First-principles data

Compound & Symmetry & System & Method & Remark & Mean atomic volume [Å^3/atom] & lab value \\
\hline
L10 PtCo & P4/mmm & - & OFR2 & not the ground state & 13 & volume = 13.34 Å³/atom (diffraction) \\
Au1 Pd1 Zn1 & I4mm & biaxially strained by +2.25% in the (001) plane & DFT (PBEsol) & - & 15 & - \\
Cu2 In1 Rh1 Sc4 & R$\bar{3}$m & - & r2SCAN meta-GGA & - & 18 & - \\
strontium iron tungstate (Sr$_2$FeWO$_6$) & Fm$\bar{3}$m & - & r2SCAN meta-GGA & - & 12 & Sr2FeWO6 (P21/c): volume = 12.57 Å³/atom (diffraction) \\
Mg4STe3 & Amm2 & - & HSE06 hybrid DFT & - & 31 & - \\
C5 Sn3 Ta3 V4 & R3m & - & r2SCAN meta-GGA & - & 13 & - \\
AgCu2SbTe4 & I-42m & at 4 GPa & PET-OMat-S (machine-learned potential) & - & 28 & - \\
As1 Nb2 P1 & Imm2 & - & r2SCAN meta-GGA & - & 17 & - \\
FrAlBr4 & Pnma & - & r2SCAN+rVV10 & - & 37 & - \\
Cd2HgSeTeS & C2 & - & HISS & - & 29 & - \\
Cs1 Ge1 I6 Sb1 & P312 & pressure: 3 GPa & PBE0 & - & 41 & - \\
Al1 Pd4 Zn1 Zr2 & P$\bar{3}$m1 & - & HSE06 hybrid DFT & - & 17 & - \\
Hf2RhCu3Al2 & P3m1 & - & DFT (PBEsol) & - & 15 & - \\
Ge3 Ni5 Pt3 Si5 & Cm & - & HSE06 hybrid DFT & - & 14 & - \\
hafnium diselenide (HfSe$_2$) & R$\bar{3}$m & pressure: 4 GPa & r2SCAN+D3(BJ) & - & 23 & - \\
Fe3VN4 & P-43m & - & DFT (PBEsol) & - & 9 & - \\
Al3 Ni5 & Cmmm & biaxially strained by -1% in the (100) plane & EAM (force field) & - & 11 & - \\
CH$_3$F$_2$NOS & P$\bar{1}$ & pressure: 1 GPa & r2SCAN+D3(BJ) & - & 10 & - \\
As1 Cu1 O1 Y1 & P4/nmm & - & r2SCAN meta-GGA & - & 16 & - \\
h-tungsten(VI) oxide & P6/mmm & biaxially strained by +2% in the (11$\bar{2}$0) plane & r2SCAN meta-GGA & - & 16 & unstrained WO3 (P6/mmm): volume = 14.99 Å³/atom (diffraction) \\
Ca1 N2 Ti1 & I$\bar{4}$2d & - & DFT-LDA & - & 14 & Ca1 N2 Ti1 (Pmmn): volume = 13.41 Å³/atom (293 K, diffraction) \\
Ce1 Ni1 Si1 & P6$_3$/mmc & - & PET-OMat-S (machine-learned potential) & - & 19 & - \\
Cu23 Yb6 & Fm$\bar{3}$m & - & r2SCAN meta-GGA & - & 15 & - \\
Bi2 F12 Hg1 & P$\bar{1}$ & - & r2SCAN+rVV10 & - & 15 & - \\